Q: What does DFT-r2SCAN give for Eu(OH)2·H2O in P21/m?
A: The E_form is -1.59 eV atom⁻¹.

Q: What does DFT-r2SCAN give for AgAuS2 in P21/c?
A: The E_form is -0.12 eV atom⁻¹.

Q: What does DFT (LDA) give for antiperovskite Sr3SnO?
A: The highest Γ-point phonon frequency of the simulation cell is 341.5 1/cm.

Task: estimate the DFT-r2SCAN result for Sr2NbO4 in Cmce.
Answer: E_form -3.04 eV atom⁻¹

Q: What does r2SCAN with HSE06 band edges give for a substitutional N impurity at the S site (N_S) in Cu2ZnSnSe3S in P1?
A: The (-1/0) acceptor level above the valence band is 0.03 eV and the (-1/0) acceptor level below the conduction band is 0.87 eV.

Task: estimate the DFT-r2SCAN result for Ga2GeS in I-42d (remark: signs depend on the cell's orientation).
Answer: NLO coefficient d14 -105 pm/V

Task: estimate the r2SCAN+rVV10 result for BiAuIn4Se8 in R3m.
Answer: modulus of rigidity 13.7 GPa, E-modulus 38.4 GPa, Poisson ratio (ν) 0.40, crystallographic density D_x 6.59 g/cm^3, bulk modulus under hydrostatic loading 63.0 GPa and universal anisotropy factor A_U 2.3

Q: What does r2SCAN+rVV10 give for La4As3F in Cmmm?
A: The avg. Im ε_inter for λ from 800 to 2500 nm is 7.7.

Q: What does BEEF-vdW give for LiCu3TiS4 in P-43m?
A: The E_form is -0.85 eV atom⁻¹.

Task: estimate the DFT-r2SCAN result for BaRu2B2 in I4/mmm.
Answer: atomic volume 18.1 Å³/atom

Task: estimate the DFT (LDA) result for Cr2FeGaN in P4/mmm (biaxially strained by +2.4% in the (001) plane).
Answer: net spin moment 0.30 Bohr magnetons per atom

Q: What does DFT-r2SCAN give for ZrTi2Ni2Pd2As4 in Pm?
A: The Drude plasma frequency is 1.25 eV, the v_F,rms is 2.33 ×10⁵ m/s, the electrical resistivity times electron MFP is 79.1 ×10⁻¹⁶ Ω m², the ω_p,min is 1.16 eV, the ω_p,max is 1.39 eV and the resistivity × MFP along the best axis is 63.4 ×10⁻¹⁶ Ω m².

When Mo5Si3 (I4/mcm) is measured, the C11 is 446 GPa (single crystal), the C12 is 174 GPa (single crystal), the C13 is 140 GPa (single crystal), the C33 is 390 GPa (single crystal), the C44 is 110 GPa (single crystal) and the C66 is 140 GPa (single crystal).
Task: estimate the DFT-r2SCAN result for tetragonal pentamolybdenum trisilicide.
Answer: elastic tensor component C11 459 GPa, elastic tensor component C12 182 GPa, elastic tensor component C13 152 GPa, elastic tensor component C33 423 GPa, elastic tensor component C44 114 GPa and elastic tensor component C66 147 GPa

Q: What does DFT-r2SCAN give for MgRuZn in Imma?
A: The E_form is -0.13 eV atom⁻¹.

Task: estimate the DFT-r2SCAN result for SrHgSn in P63mc.
Answer: calculated band gap 0.00 eV

Task: estimate the DFT (LDA) result for NaGaSe2 in I-42d (remark: without LO-TO splitting).
Answer: highest-frequency Γ mode without LO–TO splitting 265 1/cm